Q: What does r2SCAN+rVV10 give for C4H6CdClN3O3S (P-1)?
A: The pressure derivative of the band gap is -49.3 meV/GPa, the calculated band gap volume deformation potential is 1.32 eV, the calculated rate of change of the minimum vertical gap with the natural logarithm of volume is 1.36 eV and the inverse volume compressibility is 26.9 GPa.

Q: What does r²SCAN give for Hf2NbZn6 (P6/mmm)?
A: The modulus of rigidity is 83.1 GPa, the Young modulus is 206 GPa, the Poisson ratio (ν) is 0.24, the crystallographic density Dx is 9.68 g/cm^3, the inverse volume compressibility is 130 GPa and the universal elastic anisotropy index is 0.20.

Task: estimate the r²SCAN result for YFeB (P4/nmm) (remark: the magnetic order is undecided).
Answer: largest local moment 1.77 μB, spontaneous magnetization 0.40 T, abs(P(EF)) 34 % and energetic preference for ferromagnetism over the lowest-lying alternative ordering 0.0 meV per magnetic atom

Q: What does HSE give for Rb5CuSb2 (R-3m) (on the lattice of K5CuSb2)?
A: The calculated min. direct gap is 1.990 eV.

Q: What does rMS-RPBEl give for AgAlSe2 (R-3m)?
A: The V/N is 20.3 Å³/atom.
In the lab, AgAlSe2 (I-42d) shows a volume of 23.83 Å³/atom (diffraction).

Q: What does r2SCAN+rVV10 give for YReNSeF2 (C2/m)?
A: The magnetization M is 0.00 μB per atom.

Q: What does r²SCAN give for CaIn3Sn2 (Cmmm)?
A: The interband part of Im ε(ω) at a photon energy of 3 eV is 6.7 and the interband part of Im ε(ω) at a photon energy of 5 eV is 3.0.

Task: estimate the r²SCAN result for Au2Sb (C2/m).
Answer: ΔEf 0.02 eV atom⁻¹

Task: estimate the GGA-PBEsol result for La2Ru4ZnSn3 (P-4m2) (keeping the La2Ru4ZnGe3 lattice).
Answer: DOS near EF (about ±0.2 eV) 0.502 states/eV per atom

Task: estimate the v2-sregTM result for In4Al3P5Bi2 (R3m).
Answer: DOS near EF (about ±0.4 eV) 0.309 states/eV per atom

Q: What does r²SCAN give for TiW2C3 (P63/mmc)?
A: The crystallographic density Dx is 12.26 g/cm^3, the energy relative to the most stable decomposition products is -9 meV per atom, the cohesive energy of the solid is 7.72 eV atom⁻¹ and the electronic density of states at the Fermi level N(EF) is 0.13 per eV per atom.

Q: What does r²SCAN give for SrY2PtO5 (P4/mbm)?
A: The electric field gradient (EFG) Vzz at strontium nuclei is -2.26 ×10²¹ V/m², the η of the EFG at Sr is 0.00, the Sr quadrupolar coupling constant CQ (absolute value) is 16.6 MHz, the max. NQR freq. (Sr) is 2.77 MHz, the electric field gradient (EFG) Vzz at yttrium nuclei is 4.63 ×10²¹ V/m² and the η of the EFG at Y is 0.22.